Calculated properties

La5LuSi12N22 (P4nc) was studied in an estimate of Ce³⁺'s light (PBEsol ΔSCF and a learned potential's force constants), where its estimated ΔE_Stokes(Ce³⁺) equals 0.34 eV and its estimated bandwidth of each component of the Ce³⁺ emission doublet at 300 K equals 250 meV.